Calculated properties

compound, space group, case, measured, theory, result
ordered Mg0.5Hg0.5S, I-42d, -, -, r²SCAN+rVV10, E_form -0.92 eV atom⁻¹
infinite-layer CuSrO2, P4/mmm, -, -, r²SCAN+U, maximum local magnetic moment 0.54 μ_B; magnetization 0.00 T
SnCaSb2O8, Cmmm, -, -, HSE06, theoretical lowest direct band-gap energy E_dir 2.647 eV
strontium palladium oxide (Sr4PdO6), R-3c, at 300 K, -, r2SCAN, phonon thermal conductivity (κ_ph) 3.8 W/mK; k_L (no isotope scattering) 3.8 W/mK; phonon thermal conductivity κ_ph in grains of size 100 nm 2.9 W/mK; phononic thermal diffusivity 1.6 mm²/s; ρc_v 2.36 MJ/(m³ K); heat-capacity-weighted anharmonic phonon linewidth as a percentage of frequency 1.9
zinc scandium aluminum oxide (Zn3ScAlO6), R3m, -, -, r2SCAN, "root mean square atomic displacement (O, ∥ c, 298 K) 0.072 Å; u_rms of O perpendicular to c at 298 K 0.075 Å"
Rb2CdSe2O6, R-3m, at 300 K, -, r2SCAN, frequency ω at which the normalized cumulative κ_L reaches 50% 44 cm-1; frequency ω at which the normalized cumulative κ_L reaches 90% 189 cm-1
calcium chromium iridium oxide (CaCrIrO6), P-31c, -, -, r2SCAN, electron DOS mass m_de 4.8 mₑ; effective density of states in the conduction band at 300 K 2.6e+20 cm⁻³; splitting between the lowest CB and the next like-spin CB 0.00 eV; hole mass 4.4 mₑ; density of states effective mass of holes 8.6 mₑ; valence band effective density of states N_v at 300 K 6.4e+20 cm⁻³
Sr6PaO8, Fm-3m, -, -, r2SCAN, avg. Bader charge (Sr) 1.55 e; avg. Bader charge (Pa) 2.52 e; avg. Bader charge (O) -1.48 e
iron chromium tungsten oxide (FeCrWO6), P4_2nm, "temperature: 300, mass of: W, mass: 127.6", -, "Boltzmann equation in the hybrid HSE06, with W's mass set to 127.6", "mean relative phonon linewidth at 300 K (BTE, HSE06, one element's mass changed) 2.47 %; wave-like tunneling fraction of κ_L at 300 K from the HSE06 Boltzmann transport equation with one element's atomic mass altered 6.76 %; 4ph share of the total scattering rate of heat-carrying phonons at 300 K (HSE06 phonon BTE, mass substitution on one element) 8.4 %; phonon mean free path at 50% cumulative lattice thermal conductivity at 300 K (BTE, HSE06, one element's mass changed) 55.6 nm"
C12H10BrNO, P-1, -, -, r²SCAN+rVV10, C–H nearest-neighbor distance 1.08 Å; C–N nearest-neighbor distance 1.16 Å; C–O nearest-neighbor distance 1.22 Å; shortest C–C distance 1.35 Å; C–Br nearest-neighbor distance 1.98 Å
lanthanum gold bromide (La4AuBr5), C2/m, -, -, r²SCAN+rVV10, L* (CIELAB colour) 48; color coordinate a* 16; CIE 1976 b* coordinate 1; CIELAB chroma 16
ZnSbO2Cl, P2_1/m, -, -, "a hybrid's calculation of manganese's light (HSE06 ΔSCF on r²SCAN+U's structure, scaled to measurement)", Mn²⁺ emission energy 1.851 eV
scandium gallium oxide (Sc3GaO6), R-3, at 300 K, -, r2SCAN, κ_L along a 13 W/mK; κ_lat (b axis) 13 W/mK; c-axis lattice thermal conductivity 12 W/mK
Fe-Ru-Co-Ni compound FeRuCoNi, Fmmm, -, -, HISS, net magnetization 1.89 μB per atom
Pd2ZrAl, P4/mmm, -, -, r2SCAN, width of the photon-energy range with hyperbolic dispersion 0.00 eV; mean interband ε″ (800–2500 nm) 26
EuNi12B6, R-3m, -, -, r2SCAN, "plasma energy 2.72 eV; rms electron group velocity at E_F 2.41 ×10⁵ m/s; ρλ 17.5 ×10⁻¹⁶ Ω m²; minimum plasma frequency 2.60 eV; ω_p,max 2.93 eV; ρ × λ (best axis) 15.3 ×10⁻¹⁶ Ω m²"
δ-HfN, -, -, "HfN (Fm-3m): plasma energy = 7.3 eV (film, 295 K, Drude-Lorentz fit to published optical spectra)", r2SCAN, unscreened plasma energy of the conduction electrons 9.33 eV; lowest volume plasmon energy E_p 3.57 eV; width of the transparency window above the plasmon 0.13 eV; localized surface plasmon resonance quality factor −ε_1/ε_2 at 633 nm 11; solar absorptance α_s (opaque) 8 %; visible light transmission (VLT) through a 10 nm film 59 %
yttrium manganese fluoride (Y2MnF8), C2/m, -, -, r²SCAN+U, 4d orbital population per Y atom (occupied states) 0.9; mean energy of the filled yttrium 4d states measured from the valence band edge -4.19 eV; 3d orbital population per Mn atom (occupied states) 5.1; mean energy of the filled manganese 3d states measured from the valence band edge -1.29 eV; 2p orbital population per F atom (occupied states) 5.6; mean energy of the filled fluorine 2p states measured from the valence band edge -3.30 eV
Sc-Nb-Ga compound ScNbGa, P4/nmm, -, -, LDA, density of states N(E) averaged over approximately E_F ± 0.2 eV 0.650 states/eV per atom
Ti4ON3, Pm-3m, "(110) surface, terminated by a half-occupied layer of Ti2N2, with Ti2ON beneath", -, r2SCAN, E_vac − E_F 2.89 eV
ZnCaBaCs2Se4, Cm, -, -, r2SCAN, mean atomic volume 36.6 Å³/atom
CsKNa2Li12Si4O16, I4/m, -, -, r2SCAN, 2p orbital population per O atom (occupied states) 5.3; mean energy of the filled oxygen 2p states measured from the valence band edge -1.83 eV
La2CoGa4Sn2, I4/mmm, -, -, r2SCAN, electric field gradient V_zz at Sn 0.56 ×10²¹ V/m²; EFG asymmetry parameter η at the Sn site 0.71
LaTl2P2S7, C2/m, -, -, r²SCAN+rVV10, P–S nearest-neighbor distance 2.00 Å; La–S nearest-neighbor distance 2.90 Å; Tl–S nearest-neighbor distance 3.13 Å